Simulation summary

Q: What does r²SCAN give for MnCu₃(111) in Pm-3m, no. 221 (terminated by MnCu₃ over MnCu₃)?
A: The displacement of surface copper atoms away from the middle of the slab is -0.09 Å and the displacement of surface manganese atoms away from the middle of the slab is 0.10 Å.

Task: estimate the r2SCAN+rVV10 result for YAlC(001) in Cmcm, no. 63 (terminated by YAlC over YAlC).
Answer: surface energy γ 1.44 J m-2

Q: What does r2SCAN shifted to the HSE06 gap give for Na₃Ca₂NbS₆ in C2/m, no. 12?
A: The calculated absorption onset relative to the band gap is 0.26 eV, the direct optical absorption onset E_onset at 10 μm⁻¹ is 2.33 eV, the linear absorption coefficient (direct transitions, 589 nm) is 0.15 per μm and the photovoltaic efficiency limit of a 0.5 μm film from direct optical transitions is 16.9 %.

Q: What does r²SCAN give for K₂AgCr₂O₈·2H₂O in P-1, no. 2?
A: The magnetic moment is 0.00 μ_B/atom.

Task: estimate the GGA-PBEsol result for Tl₂Cd₂(SO₄)₃ in P2₁3, no. 198.
Answer: V/N 14.8 A^3/atom
When Tl2Cd2(SO4)3 (P213) is measured, the volume is 14.69 Å³/atom (diffraction).

Task: estimate the r2SCAN+rVV10 result for Mg₂CdZn₂Se₅ in Imm2, no. 44 (at 300 K).
Answer: median free path of the heat carriers 100 nm, κ-weighted median phonon speed 2.1 km/s and median lifetime of the phonons responsible for heat conduction 52 ps

Q: What does Stillinger-Weber (force field) give for CdZn₃Se₃Te in Cm, no. 8 (-1.5% uniaxial strain along [001])?
A: The strain energy per atom is 1.489 meV atom⁻¹ and the stress along the uniaxial loading direction (positive for tension) is -1.256 GPa.

Q: What does PET-MAD-S 1.6 (machine-learned potential) give for Cs4Ag2PAs in Amm2 (-1.6% biaxial strain in the (100) plane)?
A: The strain energy per atom is 1.892 meV atom⁻¹ and the direction-averaged in-plane stress σip (positive for tension) is -0.544 GPa.